Reported measurements

composition & method & unit cell volume \\
\hline
CeSn3 (Pm-3m, 4 atoms per cell, powder, graphical extrapolation to 293 K, X-ray diffraction) & experiment & 105.2 Å³, or 26.31 Å³ per atom \\
PtSbS (ullmannite-type cubic, P213, Z = 4, 300 K, powder X-ray diffraction) & experiment & 235.3 Å³, or 19.61 Å³ per atom \\
Ce2Zr2O7 (Fd-3m, 88 atoms per cell) & experiment & 1242 Å³, or 14.12 Å³ per atom \\
InH14C4N2F5 (Ibam, Z = 4, 150 K, diffraction) & experiment & 892.3 Å³, or 8.58 Å³ per atom \\